B35 iron germanide, temp. 300 K by r²SCAN => median free path ℓ of the phonons that carry heat 16 nm, median group speed of heat-conducting phonon modes 2.7 km/s, median phonon scattering time for heat-carrying modes 6.1 ps
Al2 La6 O1 (Fm$\bar{3}$m) by MACE-MPA-0 (machine-learned potential) => lowest optical-branch frequency at the BZ center (negative for an imaginary mode) 19.99 cm⁻¹
ordered KSr$_{0.5}$Ca$_{0.5}$F$_3$ (P2$_1$/c) by r²SCAN => m$_e$* at 12° from the ab-plane normal 0.56 m_e, effective electron mass m*$_e$ (⊥ to that direction) 0.57 m_e
TlCrGeCl6 (P312) by r2SCAN+U+rVV10 shifted to the HSE06 gap => calculated absorption onset relative to the band gap 0.11 eV, direct-transition absorption onset at α = 10 × 10⁴ cm⁻¹ 3.67 eV, direct-transition absorption coefficient α(589 nm) 0.00 per μm, ideal solar cell efficiency for a 0.5 μm thick absorber with direct absorption only 6.0 %
Pt1 S6 Sn2 (C2/m), two-dimensional structure, 2L by rev-vdW-DF2 => energy of cleavage 0.32 J/m2
Cr1 Mn1 Mo1 (Imma) by r²SCAN => NN Cr–Cr separation 2.36 Å, shortest Cr–Mn distance 2.39 Å, shortest Mo–Cr distance 2.79 Å
magnesium germanium nitride (MgGeN$_2$) (Cm), Ce$_{Mg}$ defect, Wyckoff site 2a, x = 0.25, y = 0, z = 0.75 by HSE06 (remark: further charges may be stable) => double donor level (2+/+) above E$_v$ 0.78 eV, double donor level (2+/+) below E$_c$ 1.98 eV
Al1 Pb2 Ti5 (I4/mcm) by r²SCAN => largest sphere-integrated spin magnetisation 0.66 Bohr magnetons, ΔE (lowest non-altermagnetic order minus lowest altermagnetic order) -10 meV per magnetic atom
Hf2 N4 Zr1 (Cmcm) by r2SCAN + SOC (remark: The undoped crystal's own electrons and holes change the coefficient by 10 μV/K or more up to 10¹⁸ per cm³ at 300 K, up to 10¹⁹ at 600 K and up to 10²⁰ at 900 K, and the second set's often at heavier doping and lower temperature too. Those values, of which some even have their sign reversed, hang on the gap, and on giving electrons and holes the same relaxation time. r2SCAN usually makes a gap too narrow. HSE06 gives these bands a gap of 0.72 eV) => Seebeck tensor component S$_{cc}$ at room temperature without doping 152 μV/K, Seebeck tensor component S$_{cc}$ at 600 K without doping 126 μV/K, Seebeck tensor component S$_{cc}$ at 900 K without doping 113 μV/K
Cs2MgU2Se6 (C2/m) by r2SCAN+rVV10 => unsigned on-site spin magnetic moment (U, w/ SOC) 1.88 Bohr magnetons, total spin magnetization with SOC 3.78 μB per formula unit
iron(II) fluoride (FeF$_2$) (Pbca) by r2SCAN+U => largest sphere-integrated spin magnetisation 3.47 Bohr magnetons, avg. spin splitting (VBM − 1 eV to VBM) 0.005 eV, splitting between spin-up and spin-down bands averaged over the bottom 1 eV of empty states 0.008 eV, ΔE (lowest non-altermagnetic order minus lowest altermagnetic order) 2.1 meV per magnetic atom; vs measured: FeF2 (P42/mnm): ordered moment = 4 μB (for Fe, 23 K)
potassium hexafluoroaurate (KAuF$_6$) (R$\bar{3}$m), (10$\bar{1}$0) slab, outermost layer F, subsurface 2 F and KAu by r²SCAN => Δz of surface F (positive away from the slab center) 0.01 Å
Co3 Rh1 (Imm2) by r²SCAN => DOS within ~0.2 eV of E$_F$ 0.801 states/eV per atom, mean magnitude of the group velocity on the Fermi surface 3.477 10⁵ m/s, spin polarisation in the vicinity of the Fermi level -60.55 %, largest atomic spin magnetic moment 1.988 Bohr magnetons, orbital magnetic moment μ$_L$ of the most magnetic species 0.090 Bohr magnetons
Al1 Ni6 V3 (P2$_1$/m) by r²SCAN => heat of formation -0.27 eV/atom
Nb1 O7 Y3 (P$\bar{1}$), mobile electrons by r2SCAN + SOC => thermoelectric power at 900 K and a carrier density of 1e+18 cm⁻³ -763 μV/K, thermoelectric power at 900 K and a carrier density of 1e+19 cm⁻³ -564 μV/K, thermoelectric power at 900 K and a carrier density of 1e+20 cm⁻³ -367 μV/K, thermoelectric power at 900 K and a carrier density of 1e+21 cm⁻³ -174 μV/K
Cu1 P1 Si1 Zr1 (P4/nmm) by r²SCAN => ħω_ph at 50% of cumulative ρ(77 K) 21 meV
Ba2 C4 N4 O4 (P$\bar{1}$), valence-band holes by r2SCAN + SOC (remark: The holes are so heavy that they may hop rather than move in bands, which the calculation assumes) => max. power factor/τ (T = 300 K) 3.2 ×10¹⁰ W/(m K² s), max. power factor/τ (T = 600 K) 3.8 ×10¹⁰ W/(m K² s), max. power factor/τ (T = 900 K) 4.4 ×10¹⁰ W/(m K² s)
NbTe2 (P63mc), gap: HSE06, wavelength: 365, period: 100, width: 30, height: 300 by r2SCAN, with independent particles => real part of the film's complex refractive index at 365 nm 3.96, imaginary part of the film's refractive index at 365 nm 2.06
Ba8V7O22 (C2/m) by r2SCAN+U => modulus of rigidity 45 GPa, Young's modulus of elasticity 116 GPa
NaGaSi2O6 (C2/c) by r²SCAN => band-gap shift per unit pressure 63.7 meV/GPa, calculated volumetric deformation potential of the energy gap -8.05 eV, calculated derivative of the smallest direct gap with respect to ln V -9.44 eV, bulk modulus 126 GPa; vs measured: bulk modulus = 122 GPa (clinopyroxene, 300 K)
BeCdSn2As4 (I-42m) by r2SCAN+rVV10 => hole effective mass in the ab plane 0.41 m_e, effective mass of holes in the c direction 0.37 m_e
Al1 Pt1 Sr1 (P4/nmm) by r²SCAN => R at λ = 450 nm 58 %, R at λ = 550 nm 65 %, R at λ = 633 nm 66 %, R at λ = 650 nm 66 %
PdAl2 (Fm-3m), +3.6% biaxial strain in the (001) plane by LDA => DOS within ~0.2 eV of E$_F$ 0.389 states/eV per atom, mean magnitude of the group velocity on the Fermi surface 10.26 10⁵ m/s, strain energy per atom 19.82 meV/atom, mean in-plane normal stress in the tension-positive convention 5.377 GPa
C$_{24}$H$_{38}$Si$_2$ (P$\bar{1}$) by r²SCAN => r2SCAN E$_g$ w/o SOC 3.01 eV
C14H14N4O4 (P-1) by rVV10 => calculated direct band gap 1.660 eV
Ga3 I4 Rb1 (Cmmm) by r2SCAN+rVV10 => V$_{zz}$ at the Rb nucleus 0.95 ×10²¹ V/m², EFG asymmetry parameter η at the Rb site 0.78, abs(C$_Q$) for Rb 3.08 MHz, highest NQR transition frequency for Rb 1.69 MHz
SrMg30CoO32 (P4/mmm) by HSE06 => maximum absolute local magnetic moment on Co (atomic-sphere integration) 2.54 Bohr magnetons
FeBe (P4/mmm) by PBEsol+DMFT at 600 K with a fixed double counting => DMFT magnetic-ion character of the band-edge states (lesser of the two edge values, 0 if there is no gap or a broad band defines it) 0.00 %
C$_{18}$H$_{28}$CuN$_6$O$_{10}$ (P$\bar{1}$) by r2SCAN+rVV10 shifted to the HSE06 gap => calculated absorption onset relative to the band gap 0.03 eV, direct-transition absorption onset at α = 10 × 10⁴ cm⁻¹ 4.72 eV, direct-transition absorption coefficient α(589 nm) 0.00 per μm, ideal solar cell efficiency for a 0.5 μm thick absorber with direct absorption only 6.2 %
ZnWO4 (P-1) by HSE06 => calculated direct band gap 4.352 eV
Ag1 Ba1 La1 Se1 Te2 (Cmcm), temp. 300 K by r2SCAN+rVV10 => cubic anharmonic force as a percentage of the harmonic force at classical thermal displacements 21, percentage contribution of four-phonon processes to the scattering of heat-carrying phonons 8, coherence contribution to lattice thermal conductivity in percent 6
Mo7B3 (P63mc) by phonons alone in r2SCAN, at 300 K => electron MFP at room temperature (r²SCAN, incl. SOC correction if any) 1.5 nm, phonon contribution to the electrical resistivity at room temperature 131.37 μΩ·cm